We ran LAK on BiSc₂Sb [P3m1, No. 156] (2 + 2 superlattice) and found that its D(E) averaged from about 0.4 eV below to about 0.4 eV above EF is 0.218 states/eV per atom.
We ran r2SCAN meta-GGA on BiNi₆Sb [Cmmm, No. 65] and found that its mean bond length at the Bi site for 12-fold coordination is 2.660 angstrom.
When V₂Ra₃S₈ [R3̄m, No. 166] is calculated with r²SCAN+rVV10 shifted to the HSE06 gap, the calculated offset of the absorption onset above the band gap is 0.18 eV, the energy at which direct absorption first reaches 10 per micrometre is 2.56 eV, the coefficient of direct absorption for 589 nm light is 0.00 per μm and the ideal solar cell efficiency η (thickness L = 0.5 μm, direct absorption) is 12.6 %.
We ran r²SCAN with HSE06 band edges on the point defect Mo_V in magnesium pyrovanadate [P1̄, No. 2] (site 2i at 0.46 0.15 0.36) (remark: further charges may be stable) and found that its zero-phonon line for hole capture in charge state 0 is 3.14 eV, its reorganization energy for hole capture by the q = 0 defect is 0.63 eV, its average phonon energy for hole capture in charge state 0 is 84 meV and its free-to-bound emission peak (radiative hole capture, initial q = 0) is 2.51 eV.
When a sheet of ReMoSe₄ (+0.5% uniaxial strain along a shortest lattice vector) is calculated with r2SCAN meta-GGA, the resulting in-plane strain in the transverse direction is -0.096 %.
When Ga3AlAs3Sb [R3m] (+2.4% biaxial strain in the (0001) plane) is calculated with B3PW91, the calculated direct band gap is 0.851 eV.
When Co₃La₄C₅ [C2/m, No. 12] is calculated with r2SCAN meta-GGA, the formation enthalpy is -0.2 eV atom⁻¹.
We ran r²SCANh on stibiocolumbite (NbSbO₄) and found that its average volume per atom is 14 Å³/atom. Experimentally, NbSbO4 (Pna21) has a volume of 13.47 Å³/atom (diffraction).
When the 193Ir Mössbauer spectrum of SrIr2Al2 [I4/mmm] is calculated with r2SCAN meta-GGA, the isomer shift at Ir nuclei with respect to a metallic Ir absorber is 1.82 mm/s.
We ran TM on the point defect Gd_Y in yttrium hexaboride [Pm3̄m, No. 221] (1 in 8) and found that its D(E) averaged from about 0.4 eV below to about 0.4 eV above EF is 0.165 states/eV per atom, its spin polarization ratio near the Fermi energy is -27.35 %, its net μ_spin per cell is 6.89 μ_B and its largest local spin magnetic moment μ_spin is 6.647 μ_B.
When orthorhombic SiP [Cmc21] is calculated with GGA-PBE (remark: it relaxed far from the starting structure), the average volume per atom is 24 Å³/atom. Experiment gives it a volume of 20.64 Å³/atom (293 K, diffraction).
We ran r²SCAN+rVV10 with HSE06 band edges on the point defect Dy_Ca in Bi₃Ca₅F [I4/mcm, No. 140] (site 4c at 0 0 0, in the growth that favours it most) and found that its formation energy at the VBM for charge state +1 is -0.11 eV and its formation energy at the VBM for charge state 0 is 0.31 eV.
We ran r²SCAN with the coupling to phonons on Sc8C2N3 [C2/m] and found that its γ (r2SCAN, with SOC correction if any) is 11.24 mJ/(mol K²).
When PdAc₂LiO₆ [P2₁/c, No. 14] is calculated with r2SCAN meta-GGA, the principal EFG component Vzz at the Li site is 0.06 ×10²¹ V/m², the lithium electric field gradient (EFG) asymmetry parameter is 0.64, the Li NQCC (absolute value) is 0.061 MHz, the highest Li NQR frequency is 0.032 MHz, the principal EFG component Vzz at the Ac site is -12.4 ×10²¹ V/m² and the actinium electric field gradient (EFG) asymmetry parameter is 0.31.
When indium(I) chloride [Cmcm, No. 63] (+1.5% biaxial strain in the (001) plane) is calculated with DD-RSH-CAM, the calculated band-gap energy is 2.0 eV.
When Cu₃CsO₂ [P3̄m1, No. 164] (temperature: 900, bands: hse06, carriers: electrons, doping: 19) is calculated with AMSET without the carriers' screening of phonons (r²SCAN's bands fitted to HSE06's, with spin-orbit coupling), the μe (AMSET, 900 K) is 3 cm²/(V s), the AMSET-calculated n-type mobility at 900 K along the axis with the second-highest mobility is 3 cm²/(V s), the fraction of electron scattering due to polar phonons in the pure crystal at 900 K is 99 %, the polar optical phonon scattering rate of electrons in the pure crystal at 900 K is 851.2 per ps, the μe (n = 10¹⁹ cm⁻³, 900 K, AMSET) is 3 cm²/(V s) and the electrical conductivity at an electron concentration of 10¹⁹ cm⁻³ and 900 K (AMSET) is 4 S/cm.
When Pt₄Sc₃Si₄ [Immm, No. 71] is calculated with r2SCAN meta-GGA, the real part of the dielectric constant at a wavelength of 633 nm is 12 and the absorptive part ε2 of the complex permittivity for 633 nm light is 21.
We ran r²SCAN+U on NpCs₂Br₄F₂ [C2/m, No. 12] and found that its average volume per atom is 34 Å³/atom.
We ran r²SCAN + spin-orbit coupling on electrons in beta-bismuth niobate and found that its S at carrier concentration 1e+18 cm⁻³ and T = 900 K is -803 μV/K, its S at carrier concentration 1e+19 cm⁻³ and T = 900 K is -605 μV/K, its S at carrier concentration 1e+20 cm⁻³ and T = 900 K is -406 μV/K and its S at carrier concentration 1e+21 cm⁻³ and T = 900 K is -208 μV/K.
We ran r2SCAN meta-GGA on MnCrWNb [F4̄3m, No. 216] and found that its g(EF) is 0.36 per eV per atom.
When CoTe₂O₅ [Pnma, No. 62] is calculated with r²SCAN+U, the me* along b is 1.1 mₑ, the electron mass parallel to the a-axis is 1.1 mₑ and the electron effective mass along the c axis is 21 mₑ.
When BiSbI6 [C2] is calculated with r²SCAN+rVV10, the energy above the hull (EAH) is 2 meV atom⁻¹, the atomisation energy per atom is 2.20 eV atom⁻¹, the theoretical density is 5.36 g/cm^3 and the formation energy with SOC is -0.391 eV atom⁻¹.
When In₂SrBa₆ [C2/m, No. 12] is calculated with r2SCAN meta-GGA, the modulus of elasticity in shear is 7.1 GPa, the Young's modulus is 17.9 GPa, the ν is 0.25, the theoretical density is 4.15 g/cm^3, the bulk modulus B is 12.0 GPa and the universal anisotropy is 1.3.
When TaAu5 [Cmmm] is calculated with SG4, the formation enthalpy is 0.0 eV atom⁻¹.
When AuPd₃B [Pm3̄m, No. 221] is calculated with r2SCAN meta-GGA, the formation enthalpy is -0.1 eV atom⁻¹.
When GaMnCu₂Te₄ [I4̄2m, No. 121] is calculated with r²SCAN + spin-orbit coupling, the μ_orb of Cu (spins ∥ c) is -0.001 μ_B and the orbital moment of Cu for a-axis magnetisation is -0.007 μ_B.
When Pr11Ni4In9 [Cmmm] is calculated with r2SCAN meta-GGA, the average volume per atom is 26 Å³/atom.
When Y₂CSe [P6₃/mmc, No. 194] is calculated with r²SCAN shifted to the HSE06 gap, the RI at 589 nm (polarization ⊥ c) is 3.11 and the refractive index n in the crystallographic c direction at λ = 589 nm is 3.61.
We ran PET-OMat-S (machine-learned potential) on Ta2Pd4Au3 [C2/m] and found that its average volume per atom is 16 Å³/atom.
When ZrSc₂Y [Amm2, No. 38] is calculated with r2SCAN meta-GGA, the mean atoms-in-molecules (AIM) charge on Y is 0.78 e, the mean atoms-in-molecules (AIM) charge on Sc is 0.47 e and the mean atoms-in-molecules (AIM) charge on Zr is -1.72 e.
We ran r²SCAN with HSE06 band edges on the point defect F_O in lanthanum vanadate [P2₁/c, No. 14] (site 4e at 0.39 0.22 0.12) (remark: further charges may be stable) and found that its number of singly occupied orbitals in the +1 charge state is 0.00 and its number of singly occupied orbitals in the 0 charge state is 1.
We ran GGA-PBE on Al₂Co₃Si₃O₁₂ [Ia3̄d, No. 230] and found that its spin moment per Co atom is 2.55 μ_B.